First-principles data

## trigonal TiBr2 in P-3m1, no. 164
r2SCAN+U+rVV10 and HSE06 results
static dielectric constant ε_0: 4.9

## c-In2O3
r2SCANh results
static dielectric constant ε_0: 10.2

## orthorhombic GdY7O12 in I212121, no. 24
r2SCAN and HSE06 results
static dielectric constant ε_0: 12.7

## tetradymite-type Bi2Te2Se
r2SCAN and r2SCAN+rVV10 results
static dielectric constant ε_0: 60.4

## Sr2CuO2Cl2 in I4/mmm
PBE0 results
static dielectric constant ε_0: 9.9
measured: static permittivity = 8.3 (quoted experimental value)

## trigonal LaPtSbO6 in P312, no. 149
r2SCAN meta-GGA results
static dielectric constant ε_0: 13.2

## orthorhombic Hg(ClO3)(OH) in Pbcm, no. 57
r2SCAN and r2SCAN+rVV10 results
static dielectric constant ε_0: 7.6

## monoclinic Cs2NaVO4 in P21/m, no. 11
r2SCAN meta-GGA results
static dielectric constant ε_0: 8.0

## trirutile Cr2WO6
r2SCAN+U, with HSE06's ε∞ results
static dielectric constant ε_0: 17.9

## Y2VAsO8 in I-4m2
GGA-PBEsol results
static dielectric constant ε_0: 10.6

## trigonal ZrSe2 in P-3m1, no. 164
HSE06+D3 results
static dielectric constant ε_0: 37.4

## La2Pt2O5 in P42/m
r2SCAN meta-GGA results
static dielectric constant ε_0: 18.8

## Ba2MgMoO6 in Fm-3m
r2SCAN meta-GGA results
static dielectric constant ε_0: 22.9

## CsBe2(BO3)F2 in R32
r2SCAN meta-GGA results
static dielectric constant ε_0: 4.9

## triclinic ZnIn2TeS3 in P1, no. 1
r2SCAN and r2SCAN+rVV10 results
static dielectric constant ε_0: 9.9

## triclinic Sc4Hf3O12 in P-1, no. 2
r2SCAN meta-GGA results
static dielectric constant ε_0: 23.6

## monoclinic Sr2CdUO6 in P21/c, no. 14
r2SCAN meta-GGA results
static dielectric constant ε_0: 14.9

## antifluorite Mg2Sn in Fm-3m, no. 225
HSE06 hybrid DFT results
static dielectric constant ε_0: 23.5
measured: static permittivity = 23.75

## half-Heusler NbIrGe
r2SCAN meta-GGA results
static dielectric constant ε_0: 28.0

## HfSi3C4 in P-4m2, on the lattice of TiSi3C4
GGA-PBEsol results
remark: doubtful
static dielectric constant ε_0: 13.8

## Sc2MgS4 thiospinel
GGA-PBEsol results
static dielectric constant ε_0: 15.7

## hexagonal Sr3Ca3As4P2 in P-62m, no. 189
r2SCAN and r2SCAN+rVV10 results
static dielectric constant ε_0: 11.6

## KHS in P21/m, -1.2% biaxial strain in the (001) plane
GGA-PBEsol results
static dielectric constant ε_0: 6.4

## tetragonal CdIn2S4 in I-42m, no. 121, +4.5% shear strain between [001] and [100]
GGA-PBEsol results
remark: doubtful
static dielectric constant ε_0: 10.0
measured: unstrained CdIn2S4 (Fd-3m): static permittivity = 17